According to a learned potential, on a structure that the potential relaxed and DFT didn't, SnAs2 (Pnnm) has an equilibrium volume V0 from ML force field relaxation only (no DFT relaxation) of 24.15 Å3/atom, an energy of formation ΔEf from a machine-learned interatomic potential at the geometry optimized with that potential rather than DFT of 0.007 eV/atom and a MLIP energy above competing phases (MLIP-relaxed structure, no DFT relaxation) of 79 meV/atom.

According to DFT (PBEsol), Ni4AuAl3 (#123) has a ρ(300 K) of 7.9 μΩ cm.

According to DFT-LDA, nickel germanide (#129) (on the lattice of NiSi) has a frequency of the lowest Γ-point optical mode (negative values denote imaginary frequencies) of 158.7 cm-1.

At the r2SCAN meta-GGA level, Ba2NiAuN (#123) shows an ε1 at 633 nm of -1.6 and an absorptive part ε2 of the complex permittivity for 633 nm light of 6.0.

At the r2SCAN meta-GGA level, GaZrSbO6 (#102) (remark: signs depend on the cell's orientation) shows a second-order non-linear optical coefficient d33 of 1.39 pm/V and a second-order non-linear optical coefficient d31 of -0.31 pm/V.

According to HSE06 hybrid DFT, Mo2FeGaN (P4/mmm) (remark: doubtful) has a net magnetization of 0.28 μB per atom.

According to r2SCAN meta-GGA, Ta2NiAl3 (#166) (remark: metallic, and in good metals electrons carry most of the heat) has a Wiedemann–Franz electronic thermal conductivity at room temperature of 34 W/m-K, a Pugh ratio (K/G) of 1.38, a P-wave velocity VP of 6.16 km s⁻¹, a vt of 3.74 km s⁻¹, a mean sound speed of 4.13 km s⁻¹, a ΘD of 503 K and a minimum lattice contribution to the thermal conductivity of 1.3 W/m-K.

At the rVV10 level, HfZrSe2Te2 (#8) shows an average volume per atom of 28.7 Å3/atom.

According to PBEsol+SOC, HoCo3B2 (#191) (+1.5% uniaxial strain along [11-20]) (remark: doubtful: the cells may be in different spin or electronic states, so their differences needn't come from the stated change) has a net magnetization of 0.64 μB per atom. Measurements on unstrained HoCo3B2 (P6/mmm) find a saturation moment per atom of 1.627 μB (magnetization at 4.2 K up to 7 T).

According to r²SCAN with HSE06 band edges, Na_i in B-tantalum pentoxide (in the growth that favours it most) (remark: further charges may be stable) has a formation energy at the VBM for charge state +1 of -2.55 eV and a formation energy at the VBM for charge state 0 of 1.93 eV.

At the r2SCAN meta-GGA level, Dy2Re3Si5 (P4/mnc) shows a formation energy per atom of -0.64 eV/atom.

According to r²SCAN+rVV10, Ca6Se5 (#12) (at 300 K) has a frequency at which the normalised accumulated lattice thermal conductivity reaches 50% of 59 cm-1 and a frequency at which the normalised accumulated lattice thermal conductivity reaches 90% of 121 cm-1.

According to r²SCAN+rVV10, AcAgCl4 (#12) has a mean Ag Bader volume of 20.7 Å³, a mean Ac Bader volume of 23.7 Å³ and a mean Cl Bader volume of 29.1 Å³.

At the r2SCAN meta-GGA level, Ca4PuZr3N8 (R-3m) shows a Js of 0.21 T.

According to r²SCAN+rVV10, C14H4N2O8Pb2 (C2/c) has a shortest C–H distance of 1.08 Å, a shortest C–O distance of 1.25 Å, a shortest C–N distance of 1.33 Å, a smallest carbon–carbon separation d_min of 1.39 Å and a shortest Pb–O distance of 2.44 Å.

At the r²SCAN+rVV10 level, Cs4AsF (#15) shows an occupation n_5p per Cs atom of 5.9, a barycentre of the filled part of the Cs 5p band referenced to the valence band edge Ev of -10.02 eV, an occupation n_4s per As atom of 1.8, a barycentre of the filled part of the As 4s band referenced to the valence band edge Ev of -8.37 eV, an occupation n_4p per As atom of 4.7 and a barycentre of the filled part of the As 4p band referenced to the valence band edge Ev of -0.34 eV.

According to r2SCAN meta-GGA, YAgIn3 (#107) has a Drude plasma energy ħΩ_p of 3.86 eV, an rms band velocity at the Fermi level of 8.36 ×10⁵ m/s, a resistivity–mean free path product (ρλ) of 29.7 ×10⁻¹⁶ Ω m², a lowest plasma frequency ωp of 2.46 eV, a plasma frequency along the direction where it is highest of 4.40 eV and a ρλ along the most favorable axis of 23.6 ×10⁻¹⁶ Ω m².

At the r2SCAN meta-GGA level, Rb2LaNb2O7Cl (P4/mmm) shows an electron effective mass in the ab plane of 0.38 m_e.

According to DFT (PBEsol), MgZnPbSnTe4 (#10) has a G_Hill of 22.12 GPa, an isotropic Young's modulus in the Voigt–Reuss–Hill (VRH) scheme of 57.78 GPa, a Poisson's ratio (Hill) of 0.306, a polycrystalline longitudinal sound velocity of 3.406 km s⁻¹, a S-wave velocity of the polycrystalline material of 1.800 km s⁻¹ and an elastic Debye temperature θD of 196.9 K.

According to r2SCAN meta-GGA, Zn2SnSiP4 (#82) has a shear modulus G of 50.1 GPa, a Young's modulus E of 125 GPa, a Poisson ratio (ν) of 0.25, a theoretical density of 4.03 g/cm³, a bulk modulus (K) of 82.5 GPa and a universal anisotropy of 0.49.

According to r2SCAN meta-GGA, SrPd2CuGa4 (#166) has a reflectance (λ = 450 nm) of 44 %, a reflectance (λ = 550 nm) of 61 %, a reflectance (λ = 633 nm) of 67 % and a reflectance (λ = 650 nm) of 68 %.

According to r2SCAN meta-GGA, CuHf4S8 (#216) has a L* (CIELAB colour) of 65, a colour parameter a* of -11, a b* (CIELAB color) of 4 and a C* of 12.

According to r²SCAN+rVV10, Zr3Te(100) (I-4) grown on CaF2(110) (Fm-3m) (remark: this method failed a lab check: work of separation) has a work of interfacial separation of 1.09 J/m^2.

According to r²SCAN+rVV10, K4VP2S9 (Pna21) has a ∂Eg/∂p of -50.0 meV/GPa, a calculated slope of Eg versus the natural logarithm of volume of 1.12 eV, a logarithmic volume derivative of the magnetic moment of 0.16 and a bulk modulus (K) of 22.4 GPa.

At the r2SCAN meta-GGA level, Sc5Au2Si2 (Cmce) shows a N(EF) of 0.69 per eV per atom.

At the HSE06 hybrid DFT level, Hf4Ta2Nb2Si3Ge (#5) shows a calculated band gap of 0.00 eV.

According to a dielectric-dependent hybrid + spin-orbit coupling, the KNbO3/SrSn0.5Zr0.5O3 heterojunction, coherently strained to (001)-oriented SrSn0.5Zr0.5O3 has a VBO (KNbO3 − SrSn0.5Zr0.5O3) of 0.859 eV, a calculated energy gap of KNbO3 of 2.738 eV and a calculated energy gap of SrSn0.5Zr0.5O3 of 6.703 eV.

At the r²SCAN+rVV10 level, rock-salt KBr (Fm-3m) shows a B0 of 18 GPa. Measurements on it find a bulk modulus of 14.8 GPa.

At the r2SCAN meta-GGA level, WRh (#123) shows a calculated band gap of 0.00 eV. In experiments on WRh (phase not stated), the band gap is 0 eV (a metal, no gap).

At the HSE06 + spin-orbit coupling level, electron carriers in SrIr2P2 (#154) shows a peak thermoelectric power factor per relaxation time at room temperature of 15 ×10¹⁰ W/(m K² s), a peak thermoelectric power factor per relaxation time at 600 K of 37 ×10¹⁰ W/(m K² s) and a peak thermoelectric power factor per relaxation time at 900 K of 52 ×10¹⁰ W/(m K² s).

At the M06-SX level, Mg6InAl (P4/mmm) shows a calculated band gap of 0.00 eV.

According to r²SCAN+U+rVV10, RbBe2MnCl8 (P-1) has a ΔE_hull of 56 meV/atom and a theoretical density of 2.73 g/cm³.